With r2SCAN+U, we obtain for Ca2CrTaO6 (P21/c) (at 600 K) a frequency at which the normalised accumulated lattice thermal conductivity reaches 50% of 73 cm⁻¹ and a frequency at which the normalised accumulated lattice thermal conductivity reaches 90% of 246 cm⁻¹.
With TPSS, we obtain for tetragonal AlCl6Rb2Tl (P4/mmm, no. 123) a density of states within about 0.2 eV of the Fermi energy of 0.090 states/eV per atom.
Calculations on orthorhombic B4Ir2Rh3Y2 (Fmmm, no. 69) with r2SCAN meta-GGA yield an Y 4d contribution to N(EF) in states per eV per Y atom of 0.60, a Rh 4d contribution to N(EF) in states per eV per Rh atom of 0.26, an Ir 5d contribution to N(EF) in states per eV per Ir atom of 0.17 and a B 2p contribution to N(EF) in states per eV per B atom of 0.14.
With r2SCAN shifted to the HSE06 gap, we obtain for Sr3EuRhO6 (R-3c) a calculated absorption onset relative to the band gap of 0.01 eV, an E_onset (direct absorption, α = 10/μm) of 2.77 eV, an α at 589 nm (direct transitions only) of 0.00 per μm and an ideal solar cell efficiency for a 0.5 μm thick absorber with direct absorption only of 13.5 %.
Calculations on LaPdZnSi2 (I-4m2) with r2SCAN meta-GGA yield a density of states within about 0.2 eV of the Fermi energy of 0.240 states/eV per atom.
With r2SCAN meta-GGA, we obtain for orthorhombic CuZr3 (Imm2, no. 44) a reflectance at 450 nm of 58 %, a reflectance at 550 nm of 55 %, a reflectance at 633 nm of 58 % and a reflectance at 650 nm of 59 %.
With the bands' velocities (r2SCAN, with PBEsol's spin-orbit correction), we obtain for hexagonal Ni3Pa (P63/mmc, no. 194) a r2SCAN plasma energy including any spin-orbit correction of 3.41 eV.
Calculations on HgCd3As2Br2 (Pmma) with r2SCAN+rVV10 yield an E_above_hull of 26 meV/atom, an E_coh per atom of 2.18 eV per atom, a density of 5.91 g cm⁻³ and a DFT+SOC formation energy of -0.449 eV per atom.
Calculations on D022 VPd3 (I4/mmm) (+1% biaxial strain in the (001) plane) with DFT (PBEsol) yield a lowest ω_opt(Γ) (< 0 if imaginary) of 145.0 cm⁻¹.
Calculations on NiAs-type SbTi with r2SCAN, from the Fermi surface yield a ⟨ωp⟩ of 2.10 eV.
With r2SCAN meta-GGA, we obtain for Hf2Zn3Al (P63/mmc) a ρλ along the worst axis of 15.2 ×10⁻¹⁶ Ω m² and a transport spin polarization of -26 %.
Calculations on Mg17Al11Si (Cm) with r2SCAN meta-GGA yield a ρλ along the worst axis of 23.7 ×10⁻¹⁶ Ω m².
With SCAN+rVV10, we obtain for L12 GeMn3 (Pm-3m, no. 221) (+1.2% [001] uniaxial strain) (remark: doubtful) a V/N of 12.2 Å3/atom.
With r2SCAN+rVV10, we obtain for hexagonal Dy9F11S8 (P63/mmc, no. 194) (remark: 4f levels left out) a calculated Kane energy at the minimum direct band gap of 3.39 eV.
With r2SCAN meta-GGA, we obtain for monoclinic GaLa3Ni (C2/m, no. 12) a small-sphere absorption in water over the 400–700 nm range of 14 μm²/μm³ and a small-sphere absorption in water over the 700–1350 nm range of 4.4 μm²/μm³.
In the lab, CaFe2O4 (Pnma) shows a band gap of 1.9 eV (p-type). With HSE06 hybrid DFT, we obtain for tetragonal CaFe2O4 (I41/amd, no. 141) a calculated band gap Eg of 3.44 eV.
Calculations on monoclinic F2O3Sr4 (C2/m, no. 12) with r2SCAN shifted to the HSE06 gap yield a RI at 589 nm (vibration direction 50° from a) of 1.68, a RI at 589 nm (16° from the c axis) of 1.69 and a n (E ∥ b, λ = 589 nm) of 1.69.
Calculations on KSrVO4 (Pnma) with r2SCAN meta-GGA yield a nearest-neighbour V–O distance of 1.69 Å, a nearest-neighbour Sr–O distance of 2.55 Å and a nearest-neighbour K–O distance of 2.57 Å.
With rMS-RPBEl, we obtain for tetragonal Ag3Pt (I4/mmm, no. 139) a density of states within about 0.2 eV of the Fermi energy of 0.300 states/eV per atom and an average band velocity magnitude at EF of 8.948 10⁵ m/s.
With PBE0, we obtain for trigonal Ag2BaMgO8V2 (P-3, no. 147) (+1.6% [0001] uniaxial strain) a calculated band gap Eg of 5.06 eV.
Calculations on orthorhombic Br4Cs2Zn (Pnma, no. 62) with r2SCAN+rVV10 shifted to the HSE06 gap yield an E_onset (direct absorption, α = 1/μm) of 5.24 eV, a calculated absorption onset relative to the band gap of 0.09 eV, an E_onset (direct absorption, α = 10/μm) of 5.88 eV, an α at 589 nm (direct transitions only) of 0.00 per μm and an ideal solar cell efficiency for a 0.5 μm thick absorber with direct absorption only of 0.0 %.
Calculations on tetragonal Cu2Pt9W (P4/mmm, no. 123) with r2SCAN meta-GGA yield a nearest-neighbour Pt–Cu distance of 2.71 Å, a closest Pt–Pt contact distance of 2.74 Å and a nearest-neighbour W–Pt distance of 2.74 Å.
With r2SCAN meta-GGA, we obtain for Nb2Co2AlSb (I-42d) a one-dimensional r.m.s. amplitude of vibration of niobium atoms at 0 K of 0.033 Å, a one-dimensional r.m.s. amplitude of vibration of cobalt atoms at 0 K of 0.037 Å, a one-dimensional r.m.s. amplitude of vibration of aluminum atoms at 0 K of 0.047 Å and a one-dimensional r.m.s. amplitude of vibration of antimony atoms at 0 K of 0.031 Å.
With r2SCAN meta-GGA, we obtain for orthorhombic B3HfNb (Cmcm, no. 63) a stiffness coefficient c11 of 473 GPa, a stiffness coefficient c12 of 137 GPa, a stiffness coefficient c13 of 145 GPa, a stiffness coefficient c22 of 587 GPa, a stiffness coefficient c23 of 89.5 GPa and a stiffness coefficient c33 of 583 GPa.
Calculations on orthorhombic Ag2Ga9Sr3 (Immm, no. 71) with r2SCAN meta-GGA yield a bandwidth of hyperbolic dispersion of 0.00 eV and an avg. Im ε_inter for λ from 800 to 2500 nm of 39.
With r2SCAN meta-GGA, we obtain for cubic Cr5GaSe8 (F-43m, no. 216) an E_form of -0.81 eV per atom.
With DFT-LDA, we obtain for InGa2AsSb2 (P3m1) an E_form of -0.10 eV per atom.
With HSE06 hybrid DFT, we obtain for V on Bi's site in bismuthinite (Bi2S3) (Pnma) (site 4c at 0.01 0.25 0.17) a (0/−) charge transition level above the VBM of 1.23 eV and a (0/−) charge transition level below the CBM of 0.76 eV.
Calculations on orthorhombic CsO3P (Immm, no. 71) with HSE06 hybrid DFT yield a density of 3.075 g cm⁻³, an average nearest-neighbour interatomic distance of 1.883 Å, a unit-cell edge length a of 6.377 Å, a length of lattice vector b of 8.440 Å, a c of 8.503 Å and a mean nearest-neighbor distance dNN(O) of 1.536 Å.
Calculations on the (10-11) rhombohedral O15Rh5Sr6 surface (R32, no. 155) (a half layer of O termination above Sr, from the bulk band edges) with HSE06 hybrid DFT yield a valence band maximum below the vacuum level of 4.66 eV.
As measured, CdCsLuTe3 (Cmcm) has a volume of 36.40 Å³/atom (293 K, diffraction). Calculations on orthorhombic CdCsLuTe3 (Cmcm, no. 63) with r2SCAN+rVV10 yield a V/N of 36.1 Å3/atom.
With r2SCAN meta-GGA, we obtain for Zr3VRu4 (P4/mmm) a principal component of the electric field gradient at the vanadium site of -4.81 ×10²¹ V/m², an EFG asymmetry (V) of 0.08, a magnitude of the V quadrupole coupling constant of 6.05 MHz and a highest ν_NQR(V) of 1.30 MHz.